| formula | space group | system | theory | theoretical bandgap [eV] | lab value |
|---|---|---|---|---|---|
| NaCd2Zn2P3 | #166 | - | HSE06 | 1.06 | - |
| CrVO3 | #1 | - | HSE06 | 2.47 | - |
| CuAs2O6 | P-1 | - | HSE06+D3 | 3.93 | - |
| Ba2CuO2Cl | R-3m | - | an optimally tuned hybrid with spin-orbit coupling | 4.93 | - |
| LiCe(BH4)3Cl | #217 | - | r²SCAN | 0.99 | - |
| TaMn4Ir | #216 | - | r²SCAN | 0.00 | - |
| (100)-oriented TaWO4 surface | #31 | 6.9 Å film | r²SCAN | 0.00 | - |
| MgCd2HgTe4 | Pm | at 6 GPa | PBE0 | 2.26 | - |
| MgGeTeO6 | #149 | - | G0W0 with spin-orbit coupling | 5.63 | - |
| Nb2Pd | Fmmm | +1% biaxial strain in the (100) plane, other dimensions held | HSE06 | 0.00 | - |
| RbSn2Br5 | I4/mcm | on the r2SCAN+rVV10 structure | CAM-B3LYP | 5.67 | band gap 3.08 eV (powder, diffuse reflectance) |
| Li4Y3BiF16 | #81 | - | r²SCAN | 6.50 | - |